PBEsol on HSE06 bands with spin–orbit coupling predicts that CuAu-ordered Ga₀.₅Al₀.₅N has a μ_n (directional avg., T = 300 K) of 991.4 cm² V⁻¹ s⁻¹, a 300 K electron mobility parallel to the basal plane of 1056 cm² V⁻¹ s⁻¹, a c-axis electron mobility μ_n (300 K) of 862.5 cm² V⁻¹ s⁻¹, a p-type carrier mobility at room temperature (orientational average) of 63.74 cm² V⁻¹ s⁻¹, a hole mobility in the ab plane at room temperature of 67.60 cm² V⁻¹ s⁻¹ and a 300 K hole mobility along the crystallographic c axis of 56.03 cm² V⁻¹ s⁻¹. Experiment gives Ga0.5Al0.5N (alloy, P63mc) an electron mobility of 33.6 cm²/(V s) (film, doped, 1.4e+18 carriers per cm³, 295 K, Hall mobility, van der Pauw Hall effect) and an electron mobility of 74 cm²/(V s) (film, 4.4e+18 carriers per cm³, n-type, Si-In co-doped). Experiment gives Ga0.5Al0.5N (alloy, wurtzite, P63mc) a hole mobility of 2.7 cm²/(V s) (film, 2.2e+17 carriers per cm³, p-type, Mg-doped, on AlN/sapphire template).
PBEsol on HSE06 bands with spin–orbit coupling predicts that zinc-blende AlP (space group F-43m) (+1% uniaxial strain along [111]) has a μ_n (directional avg., T = 300 K) of 505.9 cm² V⁻¹ s⁻¹, an electron mobility along the stress direction at room temperature of 547.1 cm² V⁻¹ s⁻¹, a mean electron mobility transverse to the applied stress at room temperature of 485.3 cm² V⁻¹ s⁻¹, a p-type carrier mobility at room temperature (orientational average) of 119.7 cm² V⁻¹ s⁻¹, a hole mobility along the stress direction at room temperature of 48.38 cm² V⁻¹ s⁻¹ and an average μ_h normal to the stress axis at room temperature of 155.3 cm² V⁻¹ s⁻¹. Measurements on unstrained AlP (zincblende, F-43m) find an electron mobility of 80 cm²/(V s) (300 K, high-purity).
PBEsol on HSE06 bands with spin–orbit coupling gives MgZnO2 (space group P4/mmm) (+4.5% shear strain between [001] and [100]) (remark: doubtful) a μ_n (directional avg., T = 300 K) of 313.1 cm² V⁻¹ s⁻¹.
PBEsol on HSE06 bands with spin–orbit coupling gives cubic Li₂S ((111)-plane biaxial strain: +1.2%) a μ_n (directional avg., T = 300 K) of 120.0 cm² V⁻¹ s⁻¹, a μ_n (∥ strain plane, avg., 300 K) of 119.3 cm² V⁻¹ s⁻¹ and an electron mobility μ_e normal to the strain plane at room temperature of 121.6 cm² V⁻¹ s⁻¹.
PBEsol on HSE06 bands with spin–orbit coupling predicts that rhombohedral B1 Ga1 P2 (space group R3m) (+3.6% shear deformation between [0001] and [11̄00]) has a μ_n (directional avg., T = 300 K) of 532.5 cm² V⁻¹ s⁻¹ and a p-type carrier mobility at room temperature (orientational average) of 519.6 cm² V⁻¹ s⁻¹.
PBEsol on HSE06 bands with spin–orbit coupling predicts that zinc-blende CdTe has a μ_n (directional avg., T = 300 K) of 1283 cm² V⁻¹ s⁻¹ and a p-type carrier mobility at room temperature (orientational average) of 101.2 cm² V⁻¹ s⁻¹. Experiment gives it an electron mobility of 1000 cm²/(V s) (zincblende, 300 K) and a hole mobility of 100 cm²/(V s) (maximum value).
PBEsol on HSE06 bands with spin–orbit coupling gives zinc-blende BP (+3.38% shear deformation between [110] and [001]) a μ_n (directional avg., T = 300 K) of 609.9 cm² V⁻¹ s⁻¹ and a p-type carrier mobility at room temperature (orientational average) of 3264 cm² V⁻¹ s⁻¹. In experiments on BP (F-43m), the hole mobility is 500 cm²/(V s) (1e+18 carriers per cm³, 295 K). In experiments on unstrained BP (zincblende, F-43m), the electron mobility is 120 cm²/(V s).
PBEsol on HSE06 bands with spin–orbit coupling gives rhombohedral Al1 In1 O3 (space group R3m) a μ_n (directional avg., T = 300 K) of 314.9 cm² V⁻¹ s⁻¹, a 300 K electron mobility parallel to the basal plane of 329.9 cm² V⁻¹ s⁻¹, a c-axis electron mobility μ_n (300 K) of 284.8 cm² V⁻¹ s⁻¹, a μ_n (∥ strain plane, avg., 300 K) of 329.9 cm² V⁻¹ s⁻¹ and an electron mobility μ_e normal to the strain plane at room temperature of 284.8 cm² V⁻¹ s⁻¹.
PBEsol on HSE06 bands with spin–orbit coupling predicts that tetragonal ordered Sc₀.₅Al₀.₅N (space group P4/mmm) ([110] axis strained uniaxially by -0.5%) (remark: doubtful) has a μ_n (directional avg., T = 300 K) of 421.3 cm² V⁻¹ s⁻¹, an electron mobility along the stress direction at room temperature of 632.4 cm² V⁻¹ s⁻¹ and a mean electron mobility transverse to the applied stress at room temperature of 315.7 cm² V⁻¹ s⁻¹.
PBEsol on HSE06 bands with spin–orbit coupling predicts that wurtzite ZnS (space group P63mc) (-0.5% uniaxial strain along [0001]) has a μ_n (directional avg., T = 300 K) of 461.3 cm² V⁻¹ s⁻¹, an electron mobility along the stress direction at room temperature of 469.2 cm² V⁻¹ s⁻¹, a mean electron mobility transverse to the applied stress at room temperature of 457.3 cm² V⁻¹ s⁻¹, a p-type carrier mobility at room temperature (orientational average) of 40.41 cm² V⁻¹ s⁻¹, a hole mobility along the stress direction at room temperature of 31.88 cm² V⁻¹ s⁻¹ and an average μ_h normal to the stress axis at room temperature of 44.67 cm² V⁻¹ s⁻¹. Experimentally, ZnS (phase not stated) has an electron mobility of 140 cm²/(V s) (300 K, undoped). Experimentally, unstrained ZnS (β, zincblende, F-43m) has a hole mobility of 10 cm²/(V s).
PBEsol on HSE06 bands with spin–orbit coupling predicts that zinc-blende GaAs (space group F4̄3m) has a μ_n (directional avg., T = 300 K) of 9020 cm² V⁻¹ s⁻¹ and a p-type carrier mobility at room temperature (orientational average) of 401.1 cm² V⁻¹ s⁻¹. As measured, it has an electron mobility of 8500 cm²/(V s) (cubic, 300 K) and a hole mobility of 400 cm²/(V s) (low field).
PBEsol on HSE06 bands with spin–orbit coupling gives bromellite (BeO) a μ_n (directional avg., T = 300 K) of 448.9 cm² V⁻¹ s⁻¹, a 300 K electron mobility parallel to the basal plane of 454.1 cm² V⁻¹ s⁻¹ and a c-axis electron mobility μ_n (300 K) of 438.5 cm² V⁻¹ s⁻¹.
PBEsol on HSE06 bands with spin–orbit coupling predicts that rhombohedral As1 B2 Sb1 (space group R3m) ([0001] axis strained uniaxially by +1.5%) has a μ_n (directional avg., T = 300 K) of 629.4 cm² V⁻¹ s⁻¹, an electron mobility along the stress direction at room temperature of 713.3 cm² V⁻¹ s⁻¹, a mean electron mobility transverse to the applied stress at room temperature of 587.4 cm² V⁻¹ s⁻¹, a p-type carrier mobility at room temperature (orientational average) of 3278 cm² V⁻¹ s⁻¹, a hole mobility along the stress direction at room temperature of 1208 cm² V⁻¹ s⁻¹ and an average μ_h normal to the stress axis at room temperature of 4312 cm² V⁻¹ s⁻¹.